1. BaTaP [P4/nmm, no. 129]: r²SCAN+rVV10 electrons per atom (filled shells, Ba 5p) 6.0, band centre from the Fermi level (filled shells, Ba 5p) -14.13 eV, electrons per atom (filled shells, Ta 5d) 4.2, band centre from the Fermi level (filled shells, Ta 5d) -2.40 eV, electrons per atom (filled shells, P 3p) 4.2, band centre from the Fermi level (filled shells, P 3p) -3.69 eV
2. TbBi2O4Br [P4/mmm, no. 123], V_Bi defect, growth conditions giving the lowest defect formation energy: r²SCAN with HSE06 band edges (remark: further charges may be stable) formation energy with Fermi level in mid gap 3.59 eV
3. Ac4AlTe3 [Pm-3m, no. 221]: r²SCAN+rVV10 mean Bader basin volume (Al) 44.1 Å³, mean Bader basin volume (Ac) 29.9 Å³, mean Bader basin volume (Te) 45.0 Å³
4. Cs2NaLi3As2 [Pm], Sr substituting for Na, 1 in 4: mBEEF (remark: doubtful: the moment doesn't fit the electron count, so bands are partly filled on this k-mesh) calculated widest gap near the Fermi level 0.684 eV, calculated gap between filled and empty levels 0.000 eV
5. Cs2AgI [Fm-3m]: DFT (r2SCAN) net magnetic moment 0.0 μB/atom
6. K4PH [C2/c]: r²SCAN+rVV10 energy above hull 56 meV/atom, cohesive energy 1.88 eV/atom, density 1.50 g/cm³
7. ordered ZnZr0.5Ti0.5N2 [P2/m, no. 10]: hybrid DFT (HSE06) volume 11 Å³/atom
8. AgBSe2 [I-42d, no. 122]: a model fitted to full electron-phonon transport (PBEsol, on bands fitted to HSE06's, with spin-orbit coupling) best power factor with electrons, as a mean over directions, by a model fitted to full matrix elements 12 μW/(cm K²)
9. Sr2Ir2Ga [C2/c, no. 15]: DFT (r2SCAN) resistivity times mean free path along worst axis 36.2 ×10⁻¹⁶ Ω m²
10. ordered Hg0.75Cd0.25S0.5Se0.5 [Cmm2, no. 35]: DFT (LDA) lowest optical phonon at the zone centre (negative if imaginary) 19.29 cm⁻¹
11. MgNb2Rh3 [P4/mmm, no. 123]: DFT (r2SCAN) states at the Fermi level 0.81 per eV per atom
12. Na2CoO3 [C2/m, no. 12]: r²SCAN+U electron density of states mass 3.9 m_e, effective density of conduction states at 300 K 1.9e+20 per cm³, distance to the next conduction band of its spin 0.11 eV, hole mass 3.2 m_e, hole density of states mass 3.2 m_e, effective density of valence states at 300 K 1.4e+20 per cm³
13. Sb2Se3 (antimony selenide) [R-3c, no. 167], (0001) surface, Sb termination above 3 Se: r²SCAN+rVV10 tensile surface stress averaged over directions 1.0 N/m
14. Pd2As [Cmc21, no. 36]: DFT (r2SCAN) superconducting temperature at other mu star (0.10) 1.5 K, superconducting temperature at other mu star (0.16) 0.63 K
15. La3Pt4Cu2 [C2/m, no. 12]: DFT (r2SCAN) elastic constant (C11) 122 GPa, elastic constant (C12) 105 GPa, elastic constant (C13) 78.3 GPa, elastic constant (C22) 161 GPa, elastic constant (C23) 99.9 GPa, elastic constant (C33) 126 GPa
16. CuAl2-type diiron boride: DFT (LDA) volume 8 Å³/atom; vs experiment: volume 9.24 Å³/atom (diffraction)